crystal  space group  lab value  functional  atomic volume [Å3/atom]
Sr₂FeTaO₆  Fm3̄m  Sr2FeTaO6 (P21/c): volume 12.57 Å³/atom (diffraction)  r²SCAN  12.6
V₂Ga  I4/mmm  -  r²SCAN  13.9
ZrHgTe₂  R3̄m  -  PET-OMAD-S (machine-learned potential)  28.0
CaMn₂F₆  P3̄1m  -  r²SCAN  13.9